| crystal | space group | theory | average volume per atom [A^3/atom] | expt. |
|---|---|---|---|---|
| Fe₃Rh₂ | C2/m, no. 12 | r²SCAN | 13 | - |
| Sr₂MgIr₃Ga₄ | P-4m2, no. 115 | r²SCAN | 20 | - |
| MgV2Te4 | C2/m | HSE | 26 | - |
| LaSc₃N₄ | P-6m2, no. 187 | SevenNet-0 (machine-learned potential) | 16 | - |
| AlSeCl7 | P1 | MACE-MPA-0+D3(BJ) (machine-learned potential) | 28 | volume = 28.02 Å³/atom (diffraction) |
| VRu₃P₂ | Pmc2₁, no. 26 | r²SCAN | 13 | - |
| SrPb₂US₆ | R3, no. 146 | r²SCAN+rVV10 | 28 | - |
| MgPd₃Ga₂ | P-3m1, no. 164 | r²SCAN | 15 | - |
| Sr₂Bi₂O₅ | Pnma, no. 62 | HSEsol | 18 | - |
| Ti₅O₂ | C2/c, no. 15 | r²SCAN | 13 | - |
| LuB3O6 | Pca21 | r²SCAN | 8 | - |
| CsNiScS₃ | P2₁/m, no. 11 | r²SCAN+rVV10 | 25 | - |